According to r2SCAN, ZrNi4In (space group F-43m) has a ρ of 9.06 g/cm^3, an energy relative to competing phases of -13 meV per atom, a cohesive energy of the solid of 4.83 eV/atom and a density of states at the Fermi level of 0.79 per eV per atom. At the PBEsol level, CaIn2 (space group P63/mmc) shows a ΔE_f of -0.50 eV/atom. At the Quantum ESPRESSO (PBE, charged gate) level, Br|Ge1Si1|CH3 at −1% strain with 23.5×10¹² electrons per cm² shows a Stark shift of E_g of 67 meV, a V_g of 1.60 V and a capacitive effective thickness of 1.40 nm. At the r2SCAN level, distorted rutile molybdenum dioxide shows a solar absorption efficiency of a flat surface of 58 %, a −ε_1/ε_2 at 633 nm of 0.30, an optical reflectivity at a wavelength of 633 nm of 42 %, a light transmittance τ_v of a layer of thickness 10 nm under daylight illumination of 72 %, a difference in %R between polarizations (λ = 633 nm) of 20 points and a redness minus yellowness (a* − b*) of 10. According to HSE06, ordered Rb0.75Li0.25BeAs (space group P2_1/m) has a computed lowest direct bandgap of 1.64 eV. According to r2SCAN, a neutral C vacancy (site 2 of 4) in SnSi3C4 (space group P3m1) (32-atom cell) (remark: doubtful: the moment doesn't fit the electron count, so bands are partly filled on this k-mesh) has a net magnetic moment of the simulation cell (spin only) of 1.125 μ_B and a maximum local spin moment of 0.209 μ_B. At the LDA level, Zr2CoAg2 (space group I4/mmm) (remark: the magnetic order is undecided) shows a largest local moment of 0.37 μ_B, a μ_0M_s of 0.00 T, an unsigned degree of spin polarisation at E_F of 0.0 % and an energy by which FM order is favored over the best competing order of 0.0 meV per magnetic atom. According to r2SCAN, Pb2PtI6 (space group P2_1/c) has an atomic volume of 41.6 Å³/atom. At the r2SCAN level, sodium hexafluoroantimonate(V) (NaSbF6) (space group R-3) shows a ρ of 3.54 g/cm^3, an energy relative to competing phases of -193 meV per atom and a cohesive energy of the solid of 3.84 eV/atom. At the PBEsol level, Na3Pt4B2 (space group Amm2) shows a ρ of 9.39 g/cm^3 and a density of states at the Fermi level of 0.12 per eV per atom. At the r2SCAN+rVV10 level, NaLi2Al3F12 (space group C2/c) (remark: without LO-TO splitting) shows a highest optical phonon frequency at Γ of 770 cm⁻¹. When Sc3BSn (Pm-3m) is measured, the volume is 19.10 Å³/atom (diffraction). At the PBEsol level, Sc3BSn (space group Pm-3m) shows an atomic volume of 19.5 Å³/atom.